The electron affinity of the vanadium (V) atom is 0.53 eV.

The electron affinity of the lead (Pb) atom is 0.36 eV.